First-principles data

## lithium iron antimonide (Li₄FeSb₂) [P4/nmm, tetragonal]
DFT-r2SCAN results
energy separation to the next band at the valence band maximum: 0.34 eV
minimum energy separation to the next conduction band for states near the CBM: 0.22 eV
minimum VB1–VB2 splitting over states near the VBM: 0.05 eV
energy of the lowest opposite-spin conduction state above the conduction band minimum: 0.00 eV
depth of the highest opposite-spin valence state below the valence band maximum: 0.00 eV

## Cu₈AsP₇O₂₈ [P1, triclinic]
DFT-r2SCAN results
density ρ: 4.14 g cm⁻³
decomposition energy (negative if stable): 2 meV atom⁻¹
cohesive energy of the solid: 4.84 eV atom⁻¹

## TiSiC₂ [R3m, rhombohedral]
DFT-PBEsol results
lattice parameter a: 3.168 Å
lattice constant c: 15.98 Å
density ρ: 3.583 g cm⁻³
mean distance to the closest neighbouring atom: 1.927 Å

## intermetallic Ni₂AuIn₃ [Cccm, orthorhombic], under an applied pressure of 5 GPa
DFT-PBEsol results
density of electronic states g(E) within roughly 0.4 eV on either side of the Fermi level: 0.428 states/eV per atom

## S₂O₇I₆Cl₄ [P1, triclinic]
r²SCAN+D4 results
net magnetization: 0.0 Bohr magnetons per atom

## SrTiO3 [P4mm]
DFT-PBE results
density ρ: 4.971 g cm⁻³
mean distance to the closest neighbouring atom: 2.073 Å
lattice parameter a: 3.926 Å
avg. distance from Sr to its 12 NNs: 2.790 Å
expt.: SrTiO3 (cubic, Pm-3m): density = 5.116 g/cm³ (single crystal, 293 K)

## TaGaCaSrO₆ [I4̄, tetragonal], +3.6% isotropic strain within the (001) plane
DFT-r2SCAN results
remark: doubtful
hole effective mass m_h* harmonically averaged over directions: 1.811 m_0

## SnP [I4mm]
DFT-r2SCAN results
net magnetization: 0.0 Bohr magnetons per atom

## TiN/HfO₂/SiO₂ (t_HfO₂ = 1.8 nm, t_SiO₂ = 0.4 nm, O plane with 3 N, contact plane with 4 Ru)
DFT-PBE results
interface separation work (W_sep): 5.14 J m-2

## dirubidium chromate [Pnma, orthorhombic]
r²SCAN+rVV10 results
volume per atom: 18 A^3/atom
expt.: volume = 18.45 Å³/atom (293 K, diffraction)

## intermetallic CsK₂Bi [Fm3̄m, cubic]
WC results
computed bandgap: 0.5 eV

## Rb2CuF4 [Cmce]
DFT-r2SCAN results
volume per atom: 17 A^3/atom

## yttrium tin phosphide (YSnP₂) [P4/nmm, tetragonal]
DFT-PBE results
net magnetization: 0.0 Bohr magnetons per atom

## CdSb₂O₆ [P3̄1m, trigonal]
G0W0 with the Bethe-Salpeter equation (from r²SCAN) results
remark: estimated for the indirect exciton, with the direct one at 4.13 eV
computed G0W0+BSE optical gap: 3.83 eV
expt.: optical gap = 3.48 eV (at an unstated temperature, from a diffuse-reflectance Tauc plot, on a powder)

## manganese iron gold telluride (Mn₂FeAuTe₄) [P222₁, orthorhombic]
DFT-r2SCAN results
net magnetization: 0.0 Bohr magnetons per atom

## Mg2IrH6 [Fm-3m]
r²SCAN with the coupling to phonons results
Sommerfeld constant γ from r2SCAN: 20.80 mJ/(mol K²)

## CoRb₄O₂F₃ [P4/nmm, tetragonal], double counting: following, kelvin: 600
PBEsol+DMFT at 600 K, paramagnetic results
DMFT-calculated electronic gap of the paramagnet: 2.3 eV
largest dynamically screened local magnetic moment along a single axis in the paramagnetic phase (DMFT): 3.7 μ_B
maximum root-mean-square z component of the instantaneous local moment in DMFT: 3.71 μ_B

## δ-hafnium(III) nitride
DFT-PBEsol results
lattice parameter a: 4.502 Å
density ρ: 14.02 g cm⁻³
mean distance to the closest neighbouring atom: 2.251 Å
expt.: a = 4.524 Å (B1 (NaCl)), density = 13.84 g/cm³ (cubic, theoretical)

## zirconium monosulfide [P6̄m2, hexagonal], using the TiS cell parameters
optB88-vdW results
lowest zone-centre optic mode frequency (negative when imaginary): 419.1 cm-1

## rock-salt LaSb [Fm-3m]
DFT-r2SCAN results
density ρ: 6.12 g cm⁻³
decomposition energy (negative if stable): -293 meV atom⁻¹
cohesive energy of the solid: 4.77 eV atom⁻¹
electronic density of states at the Fermi level N(E_F): 0.057 per eV per atom
expt.: cohesive energy = 913 kJ/mol (heats of formation)

## L12 TiNi3 [Pm-3m]
BEEF-vdW results
computed bandgap: 0.0 eV

## SrB₂OF₆ [C2/c, monoclinic]
DFT-PBE results
density ρ: 3.22 g cm⁻³
cohesive energy of the solid: 5.56 eV atom⁻¹

## calcite CaCO3 [R-3c]
PBE+D3(BJ) results
hole effective mass m_h* harmonically averaged over directions: 2.504 m_0

## intermetallic TiNb [Cmmm, orthorhombic]
rev-vdW-DF2 results
computed bandgap: 0.0 eV

## sinoite (disilicon dinitride oxide), +1% strain applied along the [010] axis
PBE0@PBE results
computed lowest direct bandgap: 7.234 eV

## yttrium rhodium silicide (Y₄Rh₄Si₇) [Cmcm, orthorhombic]
DFT-r2SCAN results
density ρ: 6.03 g cm⁻³
decomposition energy (negative if stable): 39 meV atom⁻¹
cohesive energy of the solid: 5.76 eV atom⁻¹
electronic density of states at the Fermi level N(E_F): 0.37 per eV per atom

## defect chalcopyrite zinc indium selenide
DFT-PBEsol results
shear modulus (VRH average): 18.92 GPa
polycrystalline Young's modulus (Hill): 47.95 GPa
C11: 48.98 GPa
C12: 28.70 GPa
C13: 25.87 GPa
C33: 50.22 GPa

## cobaltic fluoride [Pnma, orthorhombic]
r²SCAN+U results
formation energy: -2.1 eV atom⁻¹
expt.: CoF3 (R-3c): formation enthalpy = -187 kcal/mol (single crystal, 298 K)

## B2 YZn [Pm-3m]
DFT-PBEsol results
bulk modulus: 67 GPa
expt.: bulk modulus = 64.2 GPa (single crystal, from single-crystal elastic constants)

## Bi₂YO₄I [P4/mmm, tetragonal]
DFT-PBE results
computed lowest direct bandgap: 1.791 eV

## zirconium niobium carbide (Zr₂Nb₆C₇) [Fm3̄m, cubic]
DFT-r2SCAN results
density ρ: 7.37 g cm⁻³
cohesive energy of the solid: 7.62 eV atom⁻¹
electronic density of states at the Fermi level N(E_F): 0.32 per eV per atom

## SnPb₂Br₂I₄ [P3m1, trigonal], substitutional S on the Br site (next to 3 Pb), substitution level 1/8
PBE+D3 results
total spin magnetic moment of the cell: 0.950 μ_B
largest atomic spin magnetic moment: 0.378 μ_B